Calculated properties

compound, symmetry, method, remark, result, experiment
Nb₅Si₃, No. 140, r²SCAN, -, volume per atom 16 Å3/atom, volume = 16.03 Å³/atom (diffraction)
amorphous As30Ge18Te52, -, r2SCAN+rVV10, a learned potential made the glass, harmonic phonon specific heat at 100 K 0.186 J/g·K; harmonic phonon specific heat at 150 K 0.213 J/g·K; harmonic phonon specific heat at 200 K 0.226 J/g·K; harmonic phonon specific heat at 250 K 0.232 J/g·K; harmonic phonon specific heat at 300 K 0.236 J/g·K; harmonic phonon specific heat at 400 K 0.240 J/g·K, -